{"compound": "orthorhombic Ba2Sr2SbBr5", "space_group": "Immm", "method": "r2SCAN", "remark": "doubtful: two programs disagree under PBEsol", "volume [Å3/atom]": 39.0}
{"compound": "1T-palladium diselenide", "system": "at 10 GPa", "method": "PET-MAD-S 1.6 (machine-learned potential)", "remark": "without LO-TO splitting", "ω_max(Γ) [cm⁻¹]": 252, "experiment": "PdSe2 (orthorhombic puckered pentagonal layered, Pbca) at ambient pressure: highest zone-centre phonon = 271.5 cm⁻¹ (300 K, Raman)"}
{"compound": "orthorhombic intermetallic Sc5Ga6Al", "space_group": "Immm", "method": "r2SCAN", "density of states at the Fermi energy [per eV per atom]": 0.47}
{"compound": "triclinic copper vanadium oxide (CuV3O8)", "space_group": "P-1", "method": "r2SCAN", "energy above hull (E_hull) [meV/atom]": 27, "crystal binding energy relative to isolated atoms [eV/atom]": 5.61, "mass density [g/cm3]": 3.79}
{"compound": "tetragonal Ag2BeGeO4", "space_group": "I-4", "method": "r2SCAN", "B/G": 4.00, "vl [km/s]": 5.21, "shear wave velocity [km/s]": 2.26, "Debye sound velocity vD [km/s]": 2.55, "Debye temperature (ΘD) [K]": 334, "minimum lattice thermal conductivity κ_min [W/(m·K)]": 1.0}
{"compound": "cubic copper manganese tantalum selenide (Cu6MnTaSe8)", "space_group": "F-43m", "method": "r2SCAN", "formation energy per atom [eV/atom]": -0.48}
{"compound": "monoclinic HgCrSeO6", "space_group": "C2", "method": "r2SCAN", "density-of-states mass of conduction electrons [m_0]": 4.7, "effective DOS Nc (T = 300 K) [cm^-3]": 2.5e+20, "energy difference from the first conduction band to the next with the same spin [eV]": 0.09, "effective mass of holes [m_0]": 6.9, "m*_DOS,h [m_0]": 5.2, "hole effective density of states (Nv) at 300 K [cm^-3]": 3e+20}
{"compound": "triclinic C8H24N6NiO4", "space_group": "P-1", "method": "r2SCAN+rVV10", "net magnetization [μB per atom]": 0.05}